Computed values

- trigonal Rb2CsI3 (P-3m1, #164): HSE06 theoretical smallest direct band-gap energy Eg,dir 4.93 eV, theoretical SOC-corrected band gap 4.59 eV, theoretical minimum direct band gap with spin-orbit coupling 4.59 eV
- monoclinic Ti2PuLi3S6 (C2/m, #12): HSE06 theoretical smallest direct band-gap energy Eg,dir 1.19 eV
- monoclinic Np2NaF7 (C2/m, #12): HSE06 theoretical smallest direct band-gap energy Eg,dir 3.36 eV
- tetragonal CaBa3NaSiS4 (I-4, #82): HSE06 theoretical smallest direct band-gap energy Eg,dir 2.23 eV, theoretical SOC-corrected band gap 2.13 eV
- orthorhombic In2BiYO6 (Pmn21, #31): r2SCAN+rVV10 theoretical smallest direct band-gap energy Eg,dir 3.44 eV
- YNiO3 (P21/c): r2SCANh theoretical smallest direct band-gap energy Eg,dir 1.48 eV, D_calc 6.20 g/cc
- trigonal PuMnSrO6 (P-31c, #163): HSE06 theoretical smallest direct band-gap energy Eg,dir 2.64 eV
- monoclinic Ru3Ba2O10 (C2/m, #12): HSE06 theoretical smallest direct band-gap energy Eg,dir 1.42 eV
- tetragonal Al2BeSe4 (I-4, #82): HSE06 theoretical smallest direct band-gap energy Eg,dir 3.28 eV, theoretical SOC-corrected band gap 3.15 eV
- hexagonal MnRb6S4 (P63mc, #186): HSE06 theoretical smallest direct band-gap energy Eg,dir 2.49 eV
- C8H9F2N3O4 (P21): r2SCAN+rVV10 theoretical smallest direct band-gap energy Eg,dir 3.47 eV
- BaCl2F8 (I-4): r2SCAN theoretical smallest direct band-gap energy Eg,dir 4.01 eV
- Al2Te2Se (Cc): HSE06 theoretical smallest direct band-gap energy Eg,dir 2.93 eV, theoretical SOC-corrected band gap 2.70 eV
- spinel Co2MgO4: r2SCAN+U theoretical smallest direct band-gap energy Eg,dir 2.83 eV
- Li3Ce2PuS6 (C2/m): HSE06 theoretical smallest direct band-gap energy Eg,dir 2.56 eV
- Tl2Bi2NpS6 (C2/m): HSE06 theoretical smallest direct band-gap energy Eg,dir 2.29 eV
- monoclinic Zr2Y2O7 (Cm, #8): HSE06 theoretical smallest direct band-gap energy Eg,dir 5.37 eV, theoretical SOC-corrected band gap 5.20 eV
- trigonal Rh2AcO6 (P-31m, #162): HSE06 theoretical smallest direct band-gap energy Eg,dir 0.52 eV
- beta-TeI: r2SCAN+rVV10 theoretical smallest direct band-gap energy Eg,dir 1.17 eV, theoretical SOC-corrected band gap 0.75 eV [measured: band gap = 0.78 eV (β, single crystal, thermal gap from conductivity, electrical conductivity vs temperature); TeI (α, P-1): optical gap = 1.0 eV (powder, diffuse reflectance)]
- monoclinic RuTiTeO7 (P21/c, #14): r2SCAN theoretical smallest direct band-gap energy Eg,dir 0.84 eV
- ilmenite AgSbO3 (R-3): HSE06 theoretical smallest direct band-gap energy Eg,dir 1.83 eV [measured: AgSbO3 (Fd-3m): band gap = 2.3 eV (powder, spectroscopic ellipsometry)]
- triclinic SnKO2 (P-1, #2): HSE06 theoretical smallest direct band-gap energy Eg,dir 3.84 eV, theoretical SOC-corrected band gap 3.63 eV
- trigonal InMnKF6 (P-31c, #163): HSE06 theoretical smallest direct band-gap energy Eg,dir 4.33 eV
- cubic RhKCs2F6 (Fm-3m, #225): HSE06 theoretical smallest direct band-gap energy Eg,dir 4.64 eV, theoretical SOC-corrected band gap 4.53 eV, theoretical minimum direct band gap with spin-orbit coupling 4.53 eV
- triclinic MnYBaSe4 (P-1, #2): HSE06 theoretical smallest direct band-gap energy Eg,dir 0.96 eV
- orthorhombic ZnBaF4 (Cmc21, #36): HSEsol theoretical smallest direct band-gap energy Eg,dir 7.14 eV
- Os2HfSi (Fm-3m): HSE06 theoretical smallest direct band-gap energy Eg,dir 1.12 eV
- triclinic SeF (P1, #1): HSE06 theoretical smallest direct band-gap energy Eg,dir 2.26 eV, theoretical SOC-corrected band gap 1.84 eV
- Li3V5O10 (P-1): r2SCAN+U theoretical smallest direct band-gap energy Eg,dir 1.06 eV
- rhombohedral CaFe2Sb2P6O24 (R-3, #148): r2SCAN+U theoretical smallest direct band-gap energy Eg,dir 3.27 eV, theoretical SOC-corrected band gap 3.24 eV
- orthorhombic CuAsS2 (Pna21, #33): HSE06 theoretical smallest direct band-gap energy Eg,dir 1.12 eV, theoretical SOC-corrected band gap 1.11 eV
- tetragonal Al3GaSb4 (I-42m, #121): HSE06 theoretical smallest direct band-gap energy Eg,dir 1.66 eV, theoretical SOC-corrected band gap 1.23 eV